First-principles data

We ran r²SCAN with HSE06 band edges on silicon at the aluminum position in monoclinic Al$_4$TiO$_8$ (C2/m, No. 12) (Wyckoff 4i, x = 0.46, y = 0, z = 0.29, growth conditions giving the defect its lowest formation energy) (remark: further charges may be stable; Its formation energy is below zero at every Fermi level, so either the crystal takes up this defect in bulk, or a competing phase that would limit it isn't listed) and found that its formation energy in the +1 charge state with the Fermi level at the valence band maximum is -3.36 eV.

We ran r²SCAN on orthorhombic CrAu$_{14}$Zn (Amm2, No. 38) and found that its worst-axis resistivity scaling figure of merit ρ$_0$ × λ is 18.0 ×10⁻¹⁶ Ω m² and its current spin polarisation P is -14 %.

When tetragonal ZrAg$_2$Ga (I4/mmm, No. 139) is calculated with HSE06, the average DOS within approximately ±0.2 eV of the Fermi level is 0.408 states/eV per atom and the average electron speed at the Fermi level is 5.728 10⁵ m/s.

When tetragonal Tl$_2$MnSnTe$_4$ (I-42m, No. 121) (at a temperature of 300 K) is calculated with r²SCAN+rVV10, the cubic anharmonicity of the forces at classical thermal amplitudes as a percentage of the harmonic term is 22, the percentage contribution of four-phonon processes to the scattering of heat-carrying phonons is 30 and the tunnelling contribution as a percentage of thermal conductivity is 18.

When rhombohedral Mo$_3$Te$_4$ (R-3, No. 148) (at a temperature of 300 K) is calculated with r²SCAN (remark: metallic, and in good metals electrons carry most of the heat; the lattice part leaves out scattering by electrons, so may be too high), the a-axis κ$_{ph}$ within one 100 nm crystallite is 2.2 W m-1 K-1, the κ$_L$ along b in a single 100 nm grain is 2.2 W m-1 K-1 and the lattice contribution to the thermal conductivity along c within one grain of size 100 nm is 2.1 W m-1 K-1.

When orthorhombic In$_7$GaP$_4$As$_4$ (Pmm2, No. 25) is calculated with r²SCAN+D4, the calculated largest eigenvalue gap in the neighborhood of the Fermi level is 0.644 eV and the calculated gap between the highest occupied and lowest unoccupied levels is 0.644 eV.

Experimentally, SiP (Cmc21) has a volume of 20.64 Å³/atom (293 K, diffraction). When monoclinic SiP (C2/m, No. 12) is calculated with HSE06, the cell volume per atom is 23.6 Å3/atom.

We ran HISS on K3Ta2BiO9 (P-3m1) (+1.5% biaxial strain in the (0001) plane) and found that its lowest Γ-point phonon frequency excluding acoustic modes (imaginary reported as negative) is 137.2 cm⁻¹.

When rhombohedral Zn$_3$Rh$_3$O$_8$ (R-3m, No. 166) is calculated with r²SCAN, the max. atomic-sphere spin moment m$_s$ is 0.15 μB.

When Li on Zn's site in Zn3P2S8 (P-4n2) (site 2a at 0 0 0) is calculated with r²SCAN with HSE06 band edges (remark: further charges may be stable), the E(0/-) - E$_{VBM}$ is 0.64 eV and the E$_{CBM}$ - E(0/-) is 2.82 eV.

When tetragonal Li$_2$ZnSiSe$_4$ (I-4, No. 82) is calculated with r²SCAN, the energy separation ΔE to the next valence band is 0.10 eV.

We ran r²SCAN on tetragonal Mo$_2$O$_5$ (120) (I-4, No. 82) and found that its work function Φ is 4.70 eV.

We ran HSE06 on TlAgTeO3 (Iba2) and found that its calculated band gap E$_g$ is 3.28 eV.

When boron interstitial migration in zinc-blende ZnSe (+3 charge state) is calculated with HSE06 (remark: this method missed its lab check), the E$_m$ (3D) is 1.19 eV.

When cubic Mg$_2$Sc$_6$NO (Fm-3m, No. 225) is calculated with HSE06, the G$_H$ is 73.40 GPa, the VRH Young's modulus is 174.6 GPa, the elastic tensor component C$_{11}$ is 168.4 GPa, the elastic tensor component C$_{12}$ is 56.44 GPa, the elastic tensor component C$_{44}$ is 88.01 GPa and the ν$_{VRH}$ is 0.190.

When rhombohedral SrBi$_2$ScO$_6$ (R3, No. 146) is calculated with r²SCAN, the heat of formation is -2.17 eV per atom.

When a potassium vacancy in scheelite-type KIO$_4$ is calculated with r²SCAN with HSE06 band edges (remark: further charges may be stable), the number of unpaired electrons in the 0 charge state is 1 and the number of unpaired electrons in the -1 charge state is 0.00.

We ran r²SCAN on triclinic Mg$_2$B$_2$O$_5$ (P-1, No. 2) (at a temperature of 300 K) and found that its median mean free path of heat-carrying phonons is 34 nm, its median group velocity of heat-carrying phonons is 4.6 km/s and its median lifetime of the phonons responsible for heat conduction is 6.7 ps.

When CrFe2Rh (Pmm2) is calculated with r²SCAN, the local magnetic moment on Cr is -2.78 μB and the local magnetic moment on Rh is 0.39 μB.

We ran r²SCAN on hexagonal TiTa$_5$B$_{12}$ (P6/mmm, No. 191) and found that its bulk elastic modulus is 309 GPa.

We ran HSE06 on cubic AgBC$_4$N$_4$ (P-43m, No. 215) (under uniaxial strain of +0.8% in the [001] direction) and found that its calculated lowest direct bandgap is 6.160 eV, its strain energy is 0.046 meV atom⁻¹ and its uniaxial tensile stress (negative in compression) is 0.054 GPa.

We ran r²SCAN on orthorhombic Sc$_3$Cu$_9$Ga$_2$ (Immm, No. 71) and found that its electric field gradient V$_{zz}$ at Ga is 6.00 ×10²¹ V/m², its Ga-site field-gradient asymmetry parameter is 0.91, its unsigned quadrupole coupling constant (QCC) of Ga is 24.8 MHz and its highest-frequency Ga NQR line is 14.0 MHz.

We ran PBEsol on tetragonal HfCr$_2$N (P4/nmm, No. 129) (same cell size and shape as HfV$_2$N) and found that its lowest Γ-point phonon frequency excluding acoustic modes (imaginary reported as negative) is -40.59 cm⁻¹.

When rhombohedral Li$_6$LaAs$_3$ (R-3m, No. 166) (temperature: 900, bands: hse06, carriers: electrons, doping: 19) is calculated with phonons at Γ and the response to a field (r²SCAN), the static dielectric constant used in AMSET is 24.9 and the effective PO phonon energy ħω_PO is 30 meV.

When hexagonal Ba$_4$MgRh$_2$Cu (P-6m2, No. 187) is calculated with r²SCAN+rVV10, the convex hull distance ΔE$_{hull}$ is 66 meV atom⁻¹, the cohesive energy is 3.47 eV per atom and the calculated density is 4.76 g/cm3.

When CaCrP2O7 (P-1) is calculated with r²SCAN+U shifted to the HSE06 gap, the E$_{onset}$ (direct absorption, α = 1/μm) is 5.39 eV, the calculated blueshift of the absorption onset from the bandgap is 0.72 eV, the E$_{onset}$ (direct absorption, α = 10/μm) is 6.14 eV, the absorption coefficient at 589 nm from direct transitions is 0.00 per μm and the ideal solar cell efficiency for a 0.5 μm thick absorber with direct absorption only is 0.0 %.

We ran r²SCAN on cubic TiFePtZn (F-43m, No. 216) and found that its E$_{coh}$ with spin-orbit coupling is 4.45 eV per atom.

When monoclinic Rb$_4$U$_5$O$_{16}$Cl$_2$ (P2$_1$/c, No. 14) is calculated with r²SCAN shifted to the HSE06 gap+SOC, the long-wavelength refractive index is 1.86, the optical dielectric constant is 3.48, the refractive index at 589 nm is 1.91, the long-wavelength Δn is 0.017, the Δn(589 nm) is 0.022 and the Abbe number is 24.

We ran r²SCAN+rVV10 on amorphous 90.7TiO$_2$-9.3Al$_2$O$_3$ (mol%) (remark: a learned potential made the glass) and found that its ion-clamped dielectric constant is 5.23 and its static dielectric constant ε$_0$ is 25.4.

Experimentally, SnS (Pnma) has an electronic permittivity of 14 (single crystal, along c, 300 K, oscillator fit to polarised far-infrared reflectivity). We ran r²SCAN on orthorhombic SnS (Pnma, No. 62) (remark: a coarse k-mesh leaves it low) and found that its high-frequency permittivity ε$_∞$ is 12.1.

When triclinic K$_3$H$_2$At$_3$ (P-1, No. 2) is calculated with r²SCAN+rVV10, the energy separation ΔE to the next valence band is 0.00 eV.

When CoSb2-type IrN$_2$ (-1.5% isotropic strain within the (100) plane) is calculated with TM, the effective mass of electrons is 1.65 m₀.